Computed values

According to r2SCAN+rVV10 shifted to the HSE06 gap, C5H9Br4FeN2 in P21 has a long-wavelength limit of the optical refractive index n_∞ of 1.79, a high-frequency dielectric constant of 3.19, a n at 589 nm of 1.86, a birefringence in the long-wavelength limit of 0.035, an optical anisotropy Δn (589 nm) of 0.037 and an Abbe number of 12.
At the r2SCAN+rVV10 shifted to the HSE06 gap level, C18H16O5 in No. 2 shows a long-wavelength limit of the optical refractive index n_∞ of 1.81, a high-frequency dielectric constant of 3.27, a n at 589 nm of 1.87, a birefringence in the long-wavelength limit of 0.424, an optical anisotropy Δn (589 nm) of 0.501 and an Abbe number of 16.
At the r2SCAN+rVV10 shifted to the HSE06 gap level, PuCuBr6 in No. 12 shows a long-wavelength limit of the optical refractive index n_∞ of 2.22, a high-frequency dielectric constant of 4.91, a n at 589 nm of 2.75, a birefringence in the long-wavelength limit of 0.178, an optical anisotropy Δn (589 nm) of 0.764 and a photon energy hν at the 1 per micron onset of direct absorption of 2.07 eV.
At the r2SCAN+rVV10 shifted to the HSE06 gap level, MgMoO4 (magnesium molybdate) in No. 15 shows a long-wavelength limit of the optical refractive index n_∞ of 2.10, a high-frequency dielectric constant of 4.43, a n at 589 nm of 2.16, a birefringence in the long-wavelength limit of 0.228, an optical anisotropy Δn (589 nm) of 0.250 and an Abbe number of 25. As measured, MgMoO4 (C2/m) has a refractive index of 1.82 (powder, at 589 nm, least principal value, grain immersion in white light).
At the r2SCAN+rVV10 shifted to the HSE06 gap level, C14H10CdN2O5 in No. 13 shows a long-wavelength limit of the optical refractive index n_∞ of 1.91, a high-frequency dielectric constant of 3.63, a n at 589 nm of 2.02, a birefringence in the long-wavelength limit of 0.573, an optical anisotropy Δn (589 nm) of 0.739 and an Abbe number of 8.8.
According to r2SCAN+rVV10 shifted to the HSE06 gap, AuSe4S2Cl2 in No. 2 has a long-wavelength limit of the optical refractive index n_∞ of 2.86, a high-frequency dielectric constant of 8.19, a n at 589 nm of 2.92, a birefringence in the long-wavelength limit of 0.970, an optical anisotropy Δn (589 nm) of 1.248 and a photon energy hν at the 1 per micron onset of direct absorption of 1.17 eV.
According to r2SCAN+U shifted to the HSE06 gap, VCaBaF6 in No. 163 has a long-wavelength limit of the optical refractive index n_∞ of 1.46, a high-frequency dielectric constant of 2.14, a n at 589 nm of 1.47, a birefringence in the long-wavelength limit of 0.011, an optical anisotropy Δn (589 nm) of 0.012 and an Abbe number of 74.
At the r2SCAN shifted to the HSE06 gap level, Ge3Si2O25P6 in No. 163 shows a long-wavelength limit of the optical refractive index n_∞ of 1.57, a high-frequency dielectric constant of 2.47, a n at 589 nm of 1.58, a birefringence in the long-wavelength limit of 0.003, an optical anisotropy Δn (589 nm) of 0.003 and an Abbe number of 81.
At the r2SCAN+U shifted to the HSE06 gap level, KNiAsO4·H2O in No. 31 shows a long-wavelength limit of the optical refractive index n_∞ of 1.70, a high-frequency dielectric constant of 2.88, a n at 589 nm of 1.72, a birefringence in the long-wavelength limit of 0.031, an optical anisotropy Δn (589 nm) of 0.033 and an Abbe number of 48.
According to r2SCAN+U+rVV10 shifted to the HSE06 gap, C20H28CoNa2O26 in No. 2 has a long-wavelength limit of the optical refractive index n_∞ of 1.68, a high-frequency dielectric constant of 2.83, a n at 589 nm of 1.73, a birefringence in the long-wavelength limit of 0.328, an optical anisotropy Δn (589 nm) of 0.366 and an Abbe number of 20.
At the r2SCAN+U shifted to the HSE06 gap level, FeZnAs2O7 in No. 14 shows a long-wavelength limit of the optical refractive index n_∞ of 1.84, a high-frequency dielectric constant of 3.40, a n at 589 nm of 1.88, a birefringence in the long-wavelength limit of 0.045, an optical anisotropy Δn (589 nm) of 0.047 and a photon energy hν at the 1 per micron onset of direct absorption of 3.95 eV.
At the r2SCAN shifted to the HSE06 gap level, NaScGe2O6 in C2/c shows a long-wavelength limit of the optical refractive index n_∞ of 1.76, a high-frequency dielectric constant of 3.09, a n at 589 nm of 1.78, a birefringence in the long-wavelength limit of 0.041, an optical anisotropy Δn (589 nm) of 0.044 and an Abbe number of 47.
According to r2SCAN+rVV10 shifted to the HSE06 gap, C26H20N6O12 in No. 2 has a long-wavelength limit of the optical refractive index n_∞ of 1.81, a high-frequency dielectric constant of 3.28, a n at 589 nm of 1.88, a birefringence in the long-wavelength limit of 0.392, an optical anisotropy Δn (589 nm) of 0.442 and an Abbe number of 16.
At the r2SCAN+U shifted to the HSE06 gap level, NiNd2O4 in No. 139 shows a long-wavelength limit of the optical refractive index n_∞ of 2.15, a high-frequency dielectric constant of 4.61, a n at 589 nm of 2.20, a birefringence in the long-wavelength limit of 0.095, an optical anisotropy Δn (589 nm) of 0.098 and a photon energy hν at the 1 per micron onset of direct absorption of 4.23 eV.
At the r2SCAN+rVV10 shifted to the HSE06 gap level, Mg4CsP3 in No. 123 shows a long-wavelength limit of the optical refractive index n_∞ of 2.49, a high-frequency dielectric constant of 6.22, a n at 589 nm of 2.72, a birefringence in the long-wavelength limit of 0.032, an optical anisotropy Δn (589 nm) of 0.036 and a photon energy hν at the 1 per micron onset of direct absorption of 2.66 eV.
At the r2SCAN shifted to the HSE06 gap level, RbEr2Cu3S5 in Cmcm shows a long-wavelength limit of the optical refractive index n_∞ of 2.56, a high-frequency dielectric constant of 6.55, a n at 589 nm of 2.78, a birefringence in the long-wavelength limit of 0.093, an optical anisotropy Δn (589 nm) of 0.134 and a photon energy hν at the 1 per micron onset of direct absorption of 2.81 eV.